DFT results

We ran r2SCAN+rVV10 on P6<sub>3</sub>mc MgTe(10-10) grown on P-3m1 SrMg<sub>2</sub>Bi<sub>2</sub>(10-11) and found that its work of separation is 0.441 J/m², its shortest distance across is 2.81 Å and its interface dipole is 1.11 eV. We ran r2SCAN+rVV10 on monoclinic SrCa<sub>5</sub>Se<sub>6</sub> in C2/m, No. 12 and found that its vibrational free energy (50 K) is 27 meV/atom, its vibrational free energy (100 K) is 23 meV/atom, its vibrational free energy (200 K) is 3 meV/atom, its vibrational free energy (298 K) is -29 meV/atom, its vibrational free energy (600 K) is -169 meV/atom and its vibrational free energy (1000 K) is -415 meV/atom. We ran r2SCAN+rVV10 on HgGa4Sb4Te in R3m (at 300 K) and found that its median free path (heat carriers) is 24 nm, its median speed (heat carriers) is 1.7 km/s and its median lifetime (heat carriers) is 14 ps. When substitutional F on the Se site (F<sub>Se</sub>) in cubic BiCoSe in P2<sub>1</sub>3, No. 198 (under the most favorable growth conditions for the defect) is calculated with r2SCAN with HSE06 band edges, the formation energy with Fermi level at valence band top (charge +1) is 1.40 eV and the formation energy with Fermi level at valence band top (charge 0) is 2.19 eV. When I4/mmm Ba<sub>3</sub>In<sub>2</sub>O<sub>6</sub>(001) grown on Pa-3 PtAs<sub>2</sub>(100) is calculated with r2SCAN+rVV10, the work of separation is 0.910 J/m² and the shortest distance across is 1.91 Å. We ran r2SCAN+U on monoclinic CrSnO<sub>4</sub> in P2<sub>1</sub>/c, No. 14 and found that its energy above hull is 69 meV/atom, its density is 6.04 g/cm³ and its formation energy with spin-orbit coupling is -1.949 eV/atom. When H in an interstitial position (H<sub>i</sub>) in monoclinic ZnSnSbAs in Cc, No. 9 is calculated with r2SCAN+rVV10 with HSE06 band edges (remark: further charges may be stable), the transition level above valence band (+1/-1) is 0.43 eV and the transition level below conduction band (+1/-1) is 0.08 eV. We ran Boltzmann equation in r2SCAN on tetragonal zinc titanium nitride (ZnTiN<sub>2</sub>) in I-42d, No. 122 (temperature: 300) and found that its mean lattice thermal conductivity at 300 K by the Boltzmann equation in r2SCAN is 27.81 W/(m K), its lattice thermal conductivity in r2SCAN at 300 K in the worst direction is 26.7 W/(m K), its ratio of the best direction's lattice thermal conductivity to the worst's at 300 K by the Boltzmann equation in r2SCAN is 1.13, its mean width of the phonons, as a share of their frequency, at 300 K by the Boltzmann equation in r2SCAN is 1.13 % and its share of the lattice thermal conductivity that is tunnelling between modes at 300 K by the Boltzmann equation in r2SCAN is 0.72 %. When MoSi2-type Au<sub>2</sub>Al is calculated with r2SCAN, the lattice constant a is 3.344 Å, the lattice constant c is 8.791 Å, the density is 14.22 g/cm³, the mean distance to the nearest neighbour is 2.735 Å, the shortest distance from Al to its first shell of neighbours is 2.735 Å and the longest distance from Al to its first shell of neighbours is 3.344 Å. We ran r2SCAN+rVV10 on orthorhombic NaAgSnTe<sub>2</sub>(201) in Pnma, No. 62 and found that its surface energy is 0.34 J/m2. We ran r2SCAN on orthorhombic Al<sub>4</sub>NAs<sub>3</sub> in Amm2, No. 38 and found that its lowest optical phonon at the zone centre (negative if imaginary) is 62.88 cm⁻¹. When V2O3 in Fddd is calculated with r2SCAN, the volume is 10.3 Å³/atom. In experiments on V2O3 (R-3c), the volume is 9.86 Å³/atom (diffraction). We ran r2SCAN on cubic ScHfRhIr in F-43m, No. 216 and found that its interband ε2 (0.5 eV) is 58, its interband ε2 (0.75 eV) is 50, its interband ε2 (1 eV) is 17, its interband ε2 (1.25 eV) is 15, its interband ε2 (1.5 eV) is 14 and its interband ε2 (2 eV) is 8.4. When PdSbAs in Pmn21 is calculated with r2SCAN, the density of states within about 0.2 eV of the Fermi level is 0.371 states/eV per atom. When orthorhombic Sr<sub>4</sub>V<sub>2</sub>O<sub>4</sub>(Se<sub>2</sub>O<sub>5</sub>)(SeO<sub>3</sub>)<sub>4</sub> in Fdd2, No. 43 is calculated with r2SCAN, the cohesive energy is 4.67 eV per atom. When TlTa(PO4)2 in C2/m is calculated with r2SCAN, the electron density of states mass is 2.2 m_e, the effective density of conduction states at 300 K is 8.5e+19 per cm³, the distance to the next conduction band is 0.14 eV, the hole mass is 4.7 m_e, the hole density of states mass is 8.4 m_e and the effective density of valence states at 300 K is 6.1e+20 per cm³. When trigonal Sr<sub>3</sub>Fe<sub>2</sub>ZrO<sub>9</sub> in P-3m1, No. 164 is calculated with r2SCAN+U, the mean Bader charge (Sr) is 1.63 e, the mean Bader charge (Fe) is 1.98 e, the mean Bader charge (Zr) is 2.59 e and the mean Bader charge (O) is -1.27 e. We ran r2SCAN on monoclinic TaPd<sub>2</sub>Au<sub>6</sub> in C2/m, No. 12 and found that its plasma frequency is 3.65 eV, its rms Fermi velocity is 3.80 ×10⁵ m/s, its resistivity times mean free path is 16.0 ×10⁻¹⁶ Ω m², its lowest plasma frequency is 3.50 eV, its highest plasma frequency is 3.80 eV and its resistivity times mean free path along best axis is 14.6 ×10⁻¹⁶ Ω m². When orthorhombic YAgIn in Pnma, No. 62 is calculated with r2SCAN, the interband ε2 (0.5 eV) is 37, the interband ε2 (0.75 eV) is 39, the interband ε2 (1 eV) is 41, the interband ε2 (1.25 eV) is 26, the interband ε2 (1.5 eV) is 17 and the interband ε2 (2 eV) is 9.9. When tetragonal Ga<sub>2</sub>SbAs in I-42d, No. 122 is calculated with HSE06, the lowest optical phonon at the zone centre (negative if imaginary) is 68.76 cm⁻¹. When BiAlF6 in R-3 is calculated with r2SCAN, the lattice constant a is 5.161 Å, the lattice constant c is 14.21 Å, the density is 5.316 g/cm³ and the mean distance to the nearest neighbour is 1.867 Å. When ZnAl2S4 in I-42m is calculated with r2SCAN shifted to the HSE06 gap, the refractive index at 589 nm (across c) is 2.25 and the refractive index at 589 nm (along c) is 2.27. When Si–Mg–Ta–O–N glass (21.6 at.% Si, 8.2 at.% Mg, 7.4 at.% Ta, 48.3 at.% O and 14.4 at.% N) is calculated with a learned potential, the density is 3.861 g/cm³, the number density is 74.286 atoms/nm³ and the mean coordination of the cations is 4.389. We ran r2SCAN+rVV10 on P-copper tungsten sulfide and found that its field gradient Vzz (S) is 3.75 ×10²¹ V/m², its field gradient's asymmetry (S) is 0.72, its quadrupole coupling size (S) is 6.30 MHz and its highest NQR line (S) is 3.41 MHz.